Computed values

Formula  Symmetry  System  observed  Method  Result
germanium diarsenide (GeAs2)  Pbam  -  band gap 1.06 eV  HSE06  theoretical minimum direct band gap 1.33 eV
Ni2RuPt  P4/mmm  -  -  r²SCAN  interband ε_2 at 0.5 eV 215; interband ε_2 at 0.75 eV 155; interband ε_2 at 1 eV 85; interband ε_2 at 1.25 eV 59; interband ε_2 at 1.5 eV 46; interband ε_2 at 2 eV 26
Ra2MnNbO6  I4/mmm  -  -  r²SCAN+U  spacing between the uppermost valence band and the next one of like spin 0.48 eV
manganese telluride (0001) covered by Nb2AlC (0001)  -  -  -  r²SCAN+rVV10  shortest nearest-neighbor distance across the interface 2.77 Å; dipole-induced potential shift at the interface -0.652 eV
Rb3Ho(BO3)2  P-3m1  -  -  r²SCAN  average volume per atom 16 Å3/atom
ordered BaTe0.2Se0.8 (010) surface  Immm  Ba5TeSe4 termination above Ba5TeSe4  -  r²SCAN+rVV10  outward relaxation of surface Se atoms relative to the slab center -0.09 Å; outward relaxation of surface Te atoms relative to the slab center 0.19 Å
CsMnGa2(PO4)3·2H2O  C2/c  -  -  r²SCAN+U  theoretical electronic band gap 3.8 eV
In3BN2P2  P3m1  -  -  vdW-DF-cx  mean density of states in a window of roughly ±0.2 eV centred on E_F 0.103 states/eV per atom